Experimental results

formula & method & cell volume [Å³] \\
\hline
Mg (hcp, P63/mmc, 2 atoms per cell, 298 K) & experiment & 46.48 \\
UAs2 (P4/nmm, 6 atoms per cell, X-ray diffraction) & experiment & 127.3 \\
KCrO2 (rhombohedral, R-3m, hexagonal axes, 12 atoms per cell, powder) & experiment & 140.5 \\
LiVPH4O7 (Cmce, Z = 8, 223 K, diffraction) & experiment & 1031 \\
Cu2NiSn (Cu2AlMn type (L21), Fm-3m, Z = 4) & experiment & 207.5 \\
KNbO3 (tetragonal, P4mm, 5 atoms per cell) & experiment & 64.91 \\
Cs2LiLaB2O6 (Pbcm, Z = 4, 296 K, diffraction) & experiment & 761 \\
HgPd2Se3 (P-3m1, Z = 2, powder diffraction) & experiment & 244.5 \\
Li2HgP4O12 (P21/c, Z = 4, diffraction) & experiment & 899.6 \\
H2C2N (Pna21, 40 atoms per cell, 210 K, diffraction) & experiment & 415.3 \\
ThNi2Si2 (ThCr2Si2 type, I4/mmm, 10 atoms per cell, X-ray diffraction) & experiment & 158.7 \\
CdGa2Te4 (I-4, 14 atoms per cell) & experiment & 436 \\
Ca3Al2(SiO4)3 (garnet, Ia-3d, Z = 8, synthetic, anhydrous) & experiment & 1664 \\
SmFe3B4O12 (R32, hexagonal axes, 60 atoms per cell, 293 K, diffraction) & experiment & 601.6 \\
AgInCr4S8 (F-43m, Z = 4, single crystal, single-crystal XRD) & experiment & 1061 \\
TbS (Fm-3m, 8 atoms per cell, diffraction) & experiment & 167.8 \\